At the PBEsol level, Fe13Ge3 (space group No. 221) shows a plasma frequency of the majority-spin carriers of 2.5 eV, an e–ph coupling parameter λ_maj of majority-spin electrons of 0.22, a transport e-ph coupling strength of majority-spin electrons of 0.23, a Drude plasma energy ħω_p in the minority-spin channel of 2.0 eV, a minority-spin density of states at the Fermi level of 0.67 per eV per atom and an electron-phonon coupling strength in the minority spin channel of 0.61.

According to r2SCAN, Mn6CaP4 (space group No. 187) has a mean net atomic charge of Ca from Bader analysis of 1.35 e, a mean net atomic charge of Mn from Bader analysis of 0.70 e and a mean net atomic charge of P from Bader analysis of -1.38 e.

At the PBEsol level, RbBe4As3 (space group P4/mmm) (remark: doubtful) shows an average high-frequency dielectric constant of 9.019 and a static refractive index n(0) averaged over directions of 3.003.

At the BLYP level, hexagonal tantalum disilicide shows a V/N of 15.3 Å^3/atom. Experimentally, TaSi2 (P6422) has a volume of 14.47 Å³/atom (diffraction).